Computed values

3R-MoSe2 (space group R3m) was studied in r²SCAN+rVV10, where its heat capacity at 50 K and constant volume equals 14.4 J/(mol K), its heat capacity at 100 K and constant volume equals 39.3 J/(mol K), its heat capacity at 200 K and constant volume equals 61.8 J/(mol K), its heat capacity at 298 K and constant volume equals 68.4 J/(mol K), its heat capacity at 600 K and constant volume equals 73.2 J/(mol K) and its heat capacity at 1000 K and constant volume equals 74.1 J/(mol K). When MoSe2 (P63/mmc) is measured, the heat capacity is 68.61 J/(mol K) (298.15 K, adiabatic calorimetry).

Within r²SCAN+rVV10, orthorhombic CdTbCsSe3 (space group Cmcm) is found to have a vib. entropy (50 K) of 50.4 J/(mol K), a vib. entropy (100 K) of 118.2 J/(mol K), a vib. entropy (200 K) of 209.4 J/(mol K), a vib. entropy (298 K) of 266.4 J/(mol K), a vib. entropy (600 K) of 369.6 J/(mol K) and a vib. entropy (1000 K) of 445.8 J/(mol K).

tetragonal AgZr2Ge2 (space group P4/mbm) was studied in r2SCAN meta-GGA, where its E_hull equals 112 meV/atom, its cohesive energy per atom equals 4.99 eV/atom, its total density of states (TDOS) at EF equals 0.30 per eV per atom, its unrenormalised electronic heat capacity coefficient equals 3.50 mJ/(mol K²) and its volumetric mass density equals 7.80 g/cm3.

Within GGA-PBEsol, NiAs-type ScTe is found to have a wavenumber of the lowest-lying optical phonon at the Brillouin zone centre (negative if imaginary) of 119.9 cm^-1, an average linear thermal expansion coefficient at 300 K of 12.02 ppm/°C, a linear thermal expansion coefficient perpendicular to the c axis at 300 K of 12.48 ppm/°C, an αc at 300 K of 11.09 ppm/°C, an average Grüneisen parameter at 300 K of 1.514 and a heat capacity at 300 K under constant pressure of 49.48 J/(mol K).

triclinic Ti5CoSe10 (space group P-1) was studied in r2SCAN meta-GGA, where its E_hull equals 2 meV/atom, its cohesive energy per atom equals 4.55 eV/atom, its total density of states (TDOS) at EF equals 0.38 per eV per atom, its unrenormalised electronic heat capacity coefficient equals 14.4 mJ/(mol K²) and its volumetric mass density equals 5.42 g/cm3.

Within r2SCAN meta-GGA, orthorhombic Au2Ag3Pd3 (space group Pmmm) is found to have an E_hull of 0.0 meV/atom, a cohesive energy per atom of 3.58 eV/atom, a total density of states (TDOS) at EF of 0.32 per eV per atom, an unrenormalised electronic heat capacity coefficient of 6.00 mJ/(mol K²), a volumetric mass density of 13.15 g/cm3 and a formation energy with SOC of -0.115 eV/atom.

Within r2SCAN meta-GGA, rhombohedral PtIr3Rh3 (space group R-3) is found to have an E_hull of 36 meV/atom, a cohesive energy per atom of 6.20 eV/atom, a total density of states (TDOS) at EF of 1.08 per eV per atom, an unrenormalised electronic heat capacity coefficient of 17.78 mJ/(mol K²), a volumetric mass density of 18.12 g/cm3 and a formation energy with SOC of -0.013 eV/atom.

hexagonal AlCu3Mg2 (space group P6_3/mmc) was studied in r2SCAN meta-GGA, where its E_hull equals 0.0 meV/atom, its cohesive energy per atom equals 3.35 eV/atom, its total density of states (TDOS) at EF equals 0.27 per eV per atom, its unrenormalised electronic heat capacity coefficient equals 3.78 mJ/(mol K²) and its volumetric mass density equals 5.05 g/cm3.